Computed values

## Ni5Ca4P5 (space group #63)
HSE06 results
maximum magnitude of the atomic-sphere moment μ(Ni): 0.41 Bohr magnetons

## NaLiSc2S4 (space group P3m1), 1 + 1 superlattice
MACE-MPA-0 (machine-learned potential) results
formation energy from the elements: -1.74 eV per atom

## α-SrSiO3
r2SCAN results
mean atomic volume: 14.9 Å³ per atom
experimental value: volume 14.87 Å³/atom (293 K, diffraction)

## Hf2CuAl3 (space group R-3m)
r2SCAN results
EFG V_zz (Hf): -4.40 ×10²¹ V/m²
Hf-site field-gradient asymmetry parameter: 0.00
Hf quadrupolar coupling magnitude: 358 MHz
highest Hf NQR frequency: 76.8 MHz
EFG V_zz (Cu): 2.14 ×10²¹ V/m²
Cu-site field-gradient asymmetry parameter: 0.00

## Cr8InCd3S16 (space group #160)
r2SCAN results
n(Cd 4d) per atom summed over filled states: 10
occupied Cd 4d band center relative to the Fermi level: -9.69 eV
n(In 5s) per atom summed over filled states: 1.0
occupied In 5s band center relative to the Fermi level: -7.92 eV
n(In 5p) per atom summed over filled states: 1.5
n(Cr 3d) per atom summed over filled states: 4.7

## InCr3S5 (space group C2/m)
r2SCAN results
ΔE to next VB (same spin): 0.04 eV

## Ni5SrGe2 (space group #71)
r2SCAN results
plasma energy: 3.49 eV
Fermi velocity v_F (rms): 3.38 ×10⁵ m/s
ρλ: 15.0 ×10⁻¹⁶ Ω m²
smallest intraband plasma frequency: 2.88 eV
highest plasma frequency ω_p in any direction: 4.35 eV
electrical resistivity times electron mean free path (ρ·λ) for transport along the best axis: 10.5 ×10⁻¹⁶ Ω m²

## Pt5Lu3 (space group #189)
r2SCAN results
density ρ: 16.20 g/cm³
decomposition energy (negative if stable): -8 meV per atom
E_coh per atom: 6.44 eV per atom
density of states at the Fermi level: 0.34 per eV per atom

## ScYLi2S4 (space group #10)
HSE06 results
computed E_gap: 2.67 eV

## C6H4N2O7U (space group #19)
HSE06 results
computed E_gap: 4.24 eV

## Ni3P (space group #63)
r2SCAN results
√⟨u²⟩ per Cartesian component for Ni at 0 K: 0.041 Å
√⟨u²⟩ per Cartesian component for P at 0 K: 0.043 Å

## NiYP (space group #187)
r2SCAN results
small-sphere absorption in water over the 400–700 nm range: 23 μm²/μm³
small-sphere absorption in water over the 700–1350 nm range: 6.1 μm²/μm³

## GaAuZr (space group #194), neutral Zr-site vacancy, Zr-rich
r2SCAN results
defect formation energy without geometry optimisation: 2.27 eV

## ZrHfSrRaO6 (space group #11)
r2SCAN results
Zr quadrupolar coupling magnitude: 2.15 MHz
highest Zr NQR frequency: 0.641 MHz

## V2ScYO8 (space group #82), +1.5% biaxial strain in the (001) plane, other dimensions held
r2SCAN results
total energy per atom referenced to zero strain: 6.207 meV per atom
mean in-plane stress σ_∥ (positive = tensile): 5.720 GPa

## trigonal Se (space group P3121), at 600 K
r2SCAN+rVV10 results
κ_L: 1.1 W m⁻¹ K⁻¹
lattice thermal conductivity κ_pure of isotopically pure material: 1.1 W m⁻¹ K⁻¹
lattice thermal conductivity κ_L for 100 nm grains: 0.98 W m⁻¹ K⁻¹
lattice thermal diffusivity: 0.73 mm²/s
heat capacity at constant volume (C_v): 1.53 MJ/(m³ K)
heat-capacity-weighted mean anharmonic linewidth relative to frequency (%): 6.0

## IrRuMg4La2 (space group #38)
r2SCAN results
K_0: 56 GPa

## Co5B2P (space group #140)
r2SCAN results
density ρ: 7.89 g/cm³

## inverse perovskite InTb3N
r2SCAN results
mean imaginary dielectric constant ε₂ due to interband transitions at wavelengths of 800 to 2500 nm: 4.5

## Rh7Ru5 (space group #10)
PBEsol results
DOS near E_F (about ±0.4 eV): 1.042 states/eV per atom

## Ra3Tl2O6 (space group #139)
r2SCAN results
interband contribution to ε_2 at 0.5 eV: 0.22
interband contribution to ε_2 at 0.75 eV: 0.30
interband contribution to ε_2 at 1 eV: 1.8
interband contribution to ε_2 at 1.25 eV: 2.3
interband contribution to ε_2 at 1.5 eV: 2.3
interband contribution to ε_2 at 2 eV: 2.4

## hexagonal La2O3 (space group P-3m1), Hf on La's site next to interstitial H
HSE06 results
remark: a level of Hf_La–H_i(-1) may be missing
trap level E_t − E_v (-1/0): 5.05 eV
trap depth E_c − E_t (-1/0): 0.26 eV

## anglesite (PbSO4) (space group Pnma), on the r2SCAN+rVV10 structure
r2SCAN results
ion-clamped dielectric constant: 3.57

## PtNi14Mo (space group #38)
r2SCAN results
electronic DOS at the Fermi energy: 1.05 per eV per atom